Computed values

| Formula | Symmetry | System | Functional | Result | observed |
|---|---|---|---|---|---|
| Cl₆HfK₂ | I4/m | S-for-Cl substitution | r2SCAN+rVV10 | full width at half maximum (FWHM) of the emission band at room temperature 0.66 eV; Huang-Rhys factor of the defect 63.7 | - |
| ordered CdSe₀.₂₅Te₀.₇₅ | P-4m2 | - | PBEsol0 | calculated minimum direct band gap 1.889 eV | - |
| TaOsIr | Pnma | - | DFT (PBE) | calculated density 20.07 g/cm^3; formation energy with respect to competing phases 7 meV per atom; E_coh per atom 8.38 eV/atom; N(E_F) 0.71 per eV per atom | - |
| Cl₂Cs₂GeI₂ | Fmm2 | - | r2SCAN+rVV10 | mean atomic volume 39 A^3/atom | - |
| ordered Ge₀.₂₅Si₀.₇₅C | P3m1 | As-for-C substitution (site 1 of 4), 1 in every 16 substituted | mBJ | calculated widest gap in the density of states around E_F 1.145 eV; calculated gap between the highest occupied and lowest unoccupied levels 0.000 eV | - |
| BaN₄SrTiZr | P4mm | - | r2SCAN meta-GGA | calculated band gap 1.1 eV | - |
| C15 Zn₂Zr | - | - | DFT (PBEsol) | mean atomic volume 16 A^3/atom | volume = 16.86 Å³/atom (diffraction) |
| Li2MgPt | F-43m | - | r2SCAN meta-GGA | mean interband contribution to Im ε between 800 and 2500 nm 31.0; spectrally averaged (700–1350 nm) volume-normalised absorption of a small nanosphere in water 3.4 μm² per μm³; spectrally averaged (400–700 nm) volume-normalised absorption of a small nanosphere in water 25.5 μm² per μm³ | - |
| F₃H₃KMg₂Na | R-3m | - | r2SCAN+rVV10 | formation energy with respect to competing phases 38 meV per atom | - |
| Ga₄Ti₂Y | I4/mmm | - | r2SCAN+rVV10 | mean atomic volume 18 A^3/atom | volume = 17.65 Å³/atom (diffraction) |
| TaW5BeGe | Pmm2 | - | r2SCAN meta-GGA | magnetic moment per atom 0.0 μB per atom | - |
| Na4Al3Si3O12Cl | P63 | - | HSE06 hybrid DFT | calculated band gap 6.2 eV | - |
| LaNaSe₄Si | I-4 | - | HSE06 hybrid DFT | calculated minimum direct energy gap 2.14 eV | - |
| CuHLiPd₂ | P4/mmm | - | r2SCAN meta-GGA | calculated density 8.30 g/cm^3; formation energy with respect to competing phases 9 meV per atom; E_coh per atom 3.49 eV/atom; N(E_F) 0.25 per eV per atom | - |
| UIr2B2C | I4/mmm | - | DFT-LDA | TDDFT reflectance at 58.4 nm 19.5 %; TDDFT reflectance at 30.4 nm 2.38 %; 1/α at 58.4 nm (TDDFT) 5.9 nm; 1/α at 30.4 nm (TDDFT) 16.1 nm | - |
| half-Heusler PdSnTi | F-43m | - | HSE06 hybrid DFT | calculated minimum direct energy gap 1.68 eV; calculated density 7.80 g/cm^3 | - |